First-principles data

[PW91] orthorhombic TiSiGe [F222, orthorhombic]: DOS within ~0.2 eV of EF = 0.365 states/eV per atom
[r2SCAN] tetragonal Ti2WAl5 [P4/mmm, tetragonal]: bulk elastic modulus = 134 GPa
[PBEsol+D3] rock-salt strontium oxide, +1% biaxial strain parallel to (111), zero out-of-plane strain: electron effective mass = 0.49 m_e [expt.: unstrained SrO (Fm-3m): electron mass 0.77 m_e (polaron, Hall mobility)]
[SevenNet-l3i5 (machine-learned potential)] HfNbVTiSi8 [Amm2], 2 + 2 superlattice: G_VRH = 60.95 GPa, VRH-averaged elastic modulus E = 162.0 GPa
[r2SCAN] monoclinic CuGa2Ge2P5 [C2, monoclinic]: mass per unit volume = 4.27 g/cc, energy relative to competing phases = 16 meV per atom, cohesive energy of the solid = 3.72 eV atom⁻¹
[rSCAN] cubic Na3CaYSe4 [P-43m, cubic], neutral antisite Ca on the Y sublattice, 36-atom supercell: cell spin magnetic moment = 0.998 μB, largest single-site spin moment (m_max) = 0.085 μB
[PBEsol] In5As3Sb2 [R3m]: E_form = -0.1 eV atom⁻¹
[r2SCAN] ZrIrGe [P-62m]: mean atomic volume = 17 Å³ per atom
[r2SCAN+rVV10] orthorhombic Bi2O3 (bismuth oxide) [Pnma, orthorhombic]: mass per unit volume = 9.35 g/cc, cohesive energy of the solid = 3.96 eV atom⁻¹ [expt.: Bi2O3 (P21/c): cohesive energy 1735.6 kJ/mol (298.15 K, enthalpy of atomisation at 298 K); Bi2O3 (α (bismite), P21/c): density 9.371 g/cm³ (X-ray)]
[isotropic Eliashberg theory in PBEsol] cubic Li2AgPb [F-43m, cubic]: isotropic Eliashberg Tc = 0.3 K
[r2SCAN] Li2Zn2(CO3)3 [R32]: E_form = -1.7 eV atom⁻¹
[r2SCAN] cubic ZrFeNi4 [F-43m, cubic]: mass per unit volume = 8.42 g/cc, energy relative to competing phases = 65 meV per atom, cohesive energy of the solid = 5.09 eV atom⁻¹, DOS at EF = 0.47 per eV per atom
[r2SCAN+U] triclinic Fe3Cr7O16 [P1, triclinic]: mass per unit volume = 5.05 g/cc
[LDA] tetragonal TiTaIr2 [P4/mmm, tetragonal]: mean atomic volume = 15 Å³ per atom
[r2SCAN] monoclinic ordered TiSi0.5Ge0.5 [C2/m, monoclinic], substitutional Sb impurity at the Si site, substitution level 1/7: substitution energy = 0.4 eV
[r2SCAN+rVV10] tetragonal Mg3InS4 [P4/mmm, tetragonal]: ratio of the second-largest to the largest principal plasma energy = 1
[r2SCAN, of the electrons alone, at long wavelengths] Ba2BiCl [R-3m]: double refraction = 0.243, optical refractive index = 2.618
[PBEsol] marcasite FeS2 [Pnnm]: mean atomic volume = 13 Å³ per atom [expt.: volume 13.61 Å³/atom (diffraction)]
[r2SCAN] t-sodium thiophosphate: ε∞ = 3.94
[PET-OMat-S (machine-learned potential)] trigonal TiMoC [P3m1, trigonal]: min. optical phonon freq. at Γ (imag. as negative) = 194.0 cm⁻¹
[r2SCAN+rVV10] K2PuCl6 [C2/m]: E_form = -2.3 eV atom⁻¹
[r2SCAN+rVV10, at 0 K, by one route] rhombohedral GaO(OH) (gallium oxyhydroxide) [R3m, rhombohedral]: spontaneous polarization = 40.2 μC/cm²
[PBEsol] Sc2HfSe4 [C2/m]: magnetization M = 0.0 μB per atom
[PBEsol] monoclinic TiO2 (titanium dioxide) [C2/m, monoclinic]: mass per unit volume = 4.06 g/cc [expt.: TiO2 (rutile, P42/mnm): density 4.24 g/cm³ (specific gravity)]